DFT results

When CsCl-type ruthenium aluminide is calculated with r2SCAN meta-GGA, the cell volume per atom is 13 Å^3/atom. Experimentally, RuAl (Pm-3m) has a volume of 13.39 Å³/atom (diffraction).
We ran r²SCAN+rVV10 on As10Te3 in R-3m and found that its cell volume per atom is 24 Å^3/atom.
We ran r2SCAN meta-GGA on rhombohedral Rh3PtLi3O8 in R-3m and found that its cell volume per atom is 10 Å^3/atom.
We ran r2SCAN meta-GGA on orthorhombic PtRuNbTa in Pmmm and found that its cell volume per atom is 16 Å^3/atom.
We ran r2SCAN meta-GGA on tetragonal Hg5Pd2 in P4/mbm and found that its cell volume per atom is 20 Å^3/atom. In the lab, it shows a volume of 19.39 Å³/atom (diffraction).
We ran r2SCAN meta-GGA on rhombohedral actinium oxyfluoride (AcOF) in R-3m and found that its cell volume per atom is 18 Å^3/atom.
We ran PET-MAD-S 1.6 (machine-learned potential) on rhombohedral KO3At in R3c and found that its cell volume per atom is 17 Å^3/atom.
When monoclinic SnAu2Mg in Pm is calculated with r2SCAN meta-GGA, the cell volume per atom is 20 Å^3/atom.